{"formula": "Bi2GaReO8", "sg": "Pm, no. 6", "xc": "HSE06", "calculated electronic band gap [eV]": 3.3}
{"formula": "RbCuTiTe3", "sg": "C2221, no. 20", "xc": "HSE06", "calculated electronic band gap [eV]": 1.4}
{"formula": "MoCu", "sg": "P4/mmm, no. 123", "xc": "PBEsol", "calculated electronic band gap [eV]": 0.0}
{"formula": "TiWC", "sg": "I-4m2, no. 119", "xc": "PBEsol", "calculated electronic band gap [eV]": 0.0}
{"formula": "Hg2SnCl6", "sg": "C2/m, no. 12", "xc": "HSE06", "calculated electronic band gap [eV]": 3.3}
{"formula": "half-Heusler TiPtSn", "sg": "F-43m, no. 216", "case": "-1.5% biaxial strain in the (001) plane", "xc": "GW (G0W0 from PBE)", "calculated electronic band gap [eV]": 1.0}
{"formula": "beta-Li3PO4", "sg": "Pmn21", "xc": "DD-r2SCANH", "calculated electronic band gap [eV]": 10.6, "measured": "Li3PO4 (γ, Pnma): band gap 8.0 eV (single crystal)"}
{"formula": "SrZn2Sn2", "sg": "P4/nmm", "xc": "r2SCAN", "calculated electronic band gap [eV]": 0.0}
{"formula": "tetragonal LaOCl", "xc": "r2SCANh", "calculated electronic band gap [eV]": 5.5}
{"formula": "w-BN", "sg": "P63mc", "xc": "GLLB-SC", "calculated electronic band gap [eV]": 7.7, "measured": "BN (phase not stated): band gap 6.0 eV"}
{"formula": "zinc-blende ZnSe", "sg": "F-43m, no. 216", "xc": "HSE03", "calculated electronic band gap [eV]": 2.3, "measured": "band gap 2.7 eV (zincblende, 298 K)"}
{"formula": "NiAs-type PtSb", "xc": "PBE", "calculated electronic band gap [eV]": 0.0, "measured": "band gap 0 eV (B8_1, a metal, no gap)"}
{"formula": "LiGaGeO4", "sg": "Imma, no. 74", "xc": "HSE06", "calculated electronic band gap [eV]": 5.4}
{"formula": "Ag3AuTe2", "sg": "P-1", "xc": "r2SCAN+rVV10", "calculated electronic band gap [eV]": 0.2, "measured": "Ag3AuTe2 (cubic petzite, I4132): band gap 0.58 eV (powder, 300 K, UV-Vis-NIR diffuse reflectance)"}
{"formula": "NiCoO2", "sg": "R-3m, no. 166", "xc": "r2SCAN+U", "calculated electronic band gap [eV]": 2.7}
{"formula": "Rb4Mn3Br12", "sg": "R-3m, no. 166", "xc": "r2SCAN+U+rVV10", "calculated electronic band gap [eV]": 0.0}
{"formula": "RbBF4", "sg": "I41/amd", "xc": "HSE06", "calculated electronic band gap [eV]": 10.4}
{"formula": "Zn2SiO4", "sg": "R-3, no. 148", "xc": "HSE06", "calculated electronic band gap [eV]": 4.8, "measured": "band gap 5.4 eV (willemite)"}
{"formula": "BaLaCoO4", "sg": "Cmmm", "xc": "r2SCAN", "calculated electronic band gap [eV]": 0.0}
{"formula": "Cd2AsBr (11-20)", "sg": "P3m1, no. 156", "case": "4.4 Å film", "xc": "HSE06", "calculated electronic band gap [eV]": 2.7}
{"formula": "Tl2CdTe4", "sg": "I-4", "xc": "HSE06", "calculated electronic band gap [eV]": 0.7}
{"formula": "La3In3SnTe7", "sg": "R3", "xc": "HSE06", "calculated electronic band gap [eV]": 1.2}
{"formula": "O1-CoO2", "xc": "r2SCAN+D3(BJ)", "calculated electronic band gap [eV]": 0.0}
{"formula": "Rb2HfF6", "sg": "P-3m1, no. 164", "xc": "HSE06", "calculated electronic band gap [eV]": 9.7}